{"formula": "alpha-Zn2BaAs2", "sg": "Pnma", "xc": "self-consistent phonons (a learned potential corrected by r²SCAN, on DFT's structure as the potential relaxed it when warm)", "volume at 300 K by SCPH in a potential corrected to r2SCAN [Å³ per atom]": 23.49, "anharmonicity σ at 300 K by SCPH in a potential corrected to r2SCAN": 0.25, "measured": "volume 23.19 Å³/atom (diffraction)"}